- tetragonal ScTa<sub>4</sub>Ru<sub>5</sub> [P4/mmm, tetragonal]: DFT (r2SCAN) electronic density of states N(E<sub>F</sub>) with SO coupling 0.75 per eV per atom, E<sub>coh</sub> (SOC) 6.94 eV per atom
- rhombohedral CsCP [R3m, rhombohedral]: PBEsol+D3(BJ) volume per atom 37 Å3/atom
- tetragonal Pd<sub>5</sub>HgSb [P4/mmm, tetragonal]: r2SCAN+rVV10 compression modulus 154 GPa
- orthorhombic MoP<sub>2</sub>O<sub>8</sub> [P2<sub>1</sub>2<sub>1</sub>2, orthorhombic]: r2SCAN+rVV10 CBM effective mass 6.40 mₑ
- hexagonal LaYGa<sub>6</sub> [P-6m2, hexagonal]: DFT (r2SCAN) formation energy from the elements -0.6 eV per atom
- cubic Al<sub>3</sub>TiN<sub>4</sub> [Pm-3m, cubic], neutral aluminum vacancy (V<sub>Al</sub>), Al-rich limit: DFT (r2SCAN) unrelaxed defect formation energy 1.89 eV
- orthorhombic Cd<sub>2</sub>GeP<sub>4</sub> [Pnma, orthorhombic], 300 K: DFT (r2SCAN) a-axis phonon thermal conductivity κ<sub>ph</sub> 3.2 W/(m K), κ<sub>L</sub>,b 6.7 W/(m K), lattice thermal conductivity along the c axis 4.2 W/(m K)
- trigonal Mo<sub>2</sub>Ge [P-31m, trigonal]: HISS volume per atom 18 Å3/atom
- Sn [P6/mmm]: r2SCAN+rVV10 volume per atom 27 Å3/atom [measured: Sn (I41/amd): volume = 27.05 Å³/atom (diffraction)]
- Nb4Rh5As5 [I-4]: r2SCAN shifted to the HSE06 gap refractive index at 589 nm (E ⊥ c) 5.31, n<sub>c</sub>(589 nm) 5.19
- orthorhombic SrZnP [Pnma, orthorhombic]: DFT (r2SCAN) absolute value of eQV_zz/h at the zinc nucleus 15.6 MHz, highest Zn NQR frequency 4.44 MHz, phosphorus electric field gradient (V<sub>zz</sub>) 5.06 ×10²¹ V/m², asymmetry parameter of the electric field gradient at P 0.09
- hexagonal KYO<sub>2</sub> [P6<sub>3</sub>/mmc, hexagonal], P = 10 GPa: DFT (PBEsol) polycrystalline shear modulus in the Voigt-Reuss-Hill approximation 65.96 GPa, E<sub>VRH</sub> 169.5 GPa, elastic stiffness constant C<sub>11</sub> 251.5 GPa, elastic stiffness constant C<sub>12</sub> 94.81 GPa, elastic stiffness constant C<sub>13</sub> 74.73 GPa
- tetragonal Li<sub>2</sub>TlInTe<sub>4</sub> [I-4, tetragonal]: DFT (r2SCAN) bandgap (r2SCAN, SOC not included) 1.26 eV
- PbMg2ZnSe4 [Pm]: PET-MAD-S 1.6 (machine-learned potential) lowest optical-branch frequency at the BZ center (negative for an imaginary mode) 32.96 cm⁻¹
- trigonal Cr<sub>4</sub>ZrSe<sub>8</sub> [P-3m1, trigonal]: PBEsol+DMFT maximum long-time d-shell magnetic moment in the paramagnetic phase 3.037 μ_B, instantaneous d-shell moment (maximum over sites) 3.301 μ_B
- rhombohedral LaMoN<sub>3</sub> [R3c, rhombohedral]: DFT (r2SCAN) volume per atom 13 Å3/atom